PuKCsF₆ in P3̄1c | r2SCAN | site-resolved magnetic moment (Pu): 3.51 Bohr magnetons
ordered Sr₀.₅Ca₀.₅Sn₃ in P6̄m2 | r2SCAN | interband imaginary permittivity ε″ at 3 eV: 14 | interband imaginary permittivity ε″ at 5 eV: 5.2
film of vacancy-ordered double perovskite Cs₂ZrCl₆ (110) on tetragonal CuGaS₂ (110) | r2SCAN+rVV10 | W_sep: 0.284 J m-2 | shortest distance across the interface: 2.49 Å | interfacial dipole energy: -0.983 eV
Ta₂Ac₃O₂N₅ in I4/mmm | r2SCAN | valence-band separation Ev1 − Ev2: 0.00 eV
Mg₂BaN₂ in I4/mmm | r2SCAN | unsigned quadrupole coupling constant (QCC) of Mg: 7.36 MHz | frequency of the uppermost Mg NQR line: 2.21 MHz | Vzz at the N nucleus: 0.58 ×10²¹ V/m² | N-site field-gradient asymmetry parameter: 0.00 | unsigned quadrupole coupling constant (QCC) of N: 0.285 MHz | frequency of the uppermost N NQR line: 0.214 MHz
Ge3Si in Pmma, +3% biaxial strain in the (010) plane, other dimensions held | GFN1-xTB (tight binding) | strain energy: 20.03 meV atom⁻¹ | average in-plane stress (tensile positive): 4.039 GPa
Ti₇LiCs₃O₁₆ in P1, Hᵢ | r2SCAN with HSE06 band edges | spectral width of the emission at T = 300 K (h⁺ capture, initial q = 0): 0.67 eV
TiSrP₂O₈ in C2/c | HSE06 | lattice constant a: 16.65 Å | lattice constant b: 5.170 Å | unit-cell edge length c: 8.207 Å [lab value: a = 16.462, b = 5.172, c = 8.119 Å (single crystal, single-crystal X-ray diffraction, on the paper's own axes)]
Ba₂TlSbO₆ in Fm3̄m | r2SCAN | compression modulus: 134 GPa
ordered BiSb₀.₅As₁.₅ in Pmmn | r2SCAN+rVV10 | atomic volume: 26.0 Å3/atom
KNbO(P2O7) in P21/c | r2SCAN + SOC | bandgap (r2SCAN, SOC included): 3.96 eV
AuCsSiSe₃ in C2/m | r2SCAN+rVV10 | selenium 4p band centre (filled states only, valence band top at zero): -2.54 eV
ZnNi₂Co (100) in I4/mmm, 5.3 Å film | SOGGA (remark: doubtful: it includes the strain energy of another functional's geometry) | surface energy γ: 2.45 J m-2
IrSr₂N in P4/mmm | r2SCAN+rVV10 | compression modulus: 68 GPa
SnBaAsO in P6₃mc | r2SCAN+rVV10 | wavelength of the reflectance dip: 440 nm | reflectance at the dip: 28 %
Y₂TeH₄ in R3̄m | r2SCAN+D3(BJ) | E_f: -1.01 eV per atom
InRh₅Mn₂B₂ in P4/mbm | r2SCAN | atomic volume: 13.3 Å3/atom
MgBa₂B₂S₆ in C2/m | r2SCAN | hole effective mass along the b axis: 0.43 m0 | hole effective mass at 3° from the a axis: 0.94 m0 | effective mass of holes at 3° to the ab-plane normal: 33 m0
niobium gallium carbide MAX phase (101̄1) in P6₃/mmc, terminated by half a plane of C over Ga | r2SCAN | surface energy γ: 2.23 J m-2
AlNi₃La₂Si₄ in P4̄m2 | r2SCAN | interband ε2 averaged over 800–2500 nm: 23
Bi₂Ge₃Te₆ in R3m, free holes | HSE06 + SOC | thermopower at 900 K for a doping level of 1e+21 cm⁻³: 39 μV/K
Cu₂YO₄ in C2/c | r2SCAN | mean force-constant self-term for Y: 199 N/m | mean force-constant self-term for Cu: 318 N/m | mean force-constant self-term for O: 202 N/m
AuNdSrTe₃ in Cmcm | r2SCAN+rVV10 | E_f: -1.40 eV per atom
Rb2KHoF6 in P21/c | r2SCAN | frequency of the most intense IR-active phonon: 376 cm-1 | IR intensity of the most intense mode: 314 km/mol | sum of IR intensities: 1773 km/mol | highest polar LO phonon frequency: 441 cm-1
Zr₃BrCl₇ in P3m1 | HSE06 | calculated band gap: 1.62 eV
L12 LaTl3 in Pm-3m | r2SCAN | Vzz at the La nucleus: 0.00 ×10²¹ V/m² | Vzz at the Tl nucleus: 28.3 ×10²¹ V/m² | Tl-site field-gradient asymmetry parameter: 0.00
AuCaAs in P6₃/mmc | r2SCAN | compression modulus: 69 GPa
P4/mbm Mo3B2(100) on Im-3m W(110) | r2SCAN+rVV10 | W_sep: 5.62 J m-2 | shortest distance across the interface: 2.19 Å | work function difference (Mo₃B₂ minus W): -0.265 eV
Ni₂Y₂O₇ in Fd3̄m | r2SCAN+U (remark: without LO-TO splitting) | maximum zone-center phonon frequency (no LO-TO splitting): 633 cm-1
GaNb₄C₃ in P6₃/mmc | r2SCAN | ωp (E ∥ a): 3.8 eV | ωp (E ∥ c): 2.7 eV
Pd3Bi2Se2 in C2/m | HSE06 + SOC | intrinsic σ/τ along the most conductive axis at 300 K: 270 ×10¹⁸ per Ω m s | intrinsic σ/τ along the most conductive axis at 600 K: 270 ×10¹⁸ per Ω m s | intrinsic σ/τ along the most conductive axis at 900 K: 260 ×10¹⁸ per Ω m s | undoped electrical conductivity over relaxation time along the second principal axis at 300 K: 190 ×10¹⁸ per Ω m s | undoped electrical conductivity over relaxation time along the second principal axis at 600 K: 180 ×10¹⁸ per Ω m s | undoped electrical conductivity over relaxation time along the second principal axis at 900 K: 180 ×10¹⁸ per Ω m s
RbCuHfSe2S in Cmcm | r2SCAN | unsigned quadrupole coupling constant (QCC) of Cu: 10.5 MHz | frequency of the uppermost Cu NQR line: 5.52 MHz | Vzz at the Hf nucleus: 4.03 ×10²¹ V/m² | Hf-site field-gradient asymmetry parameter: 0.95 | unsigned quadrupole coupling constant (QCC) of Hf: 328 MHz | frequency of the uppermost Hf NQR line: 63.6 MHz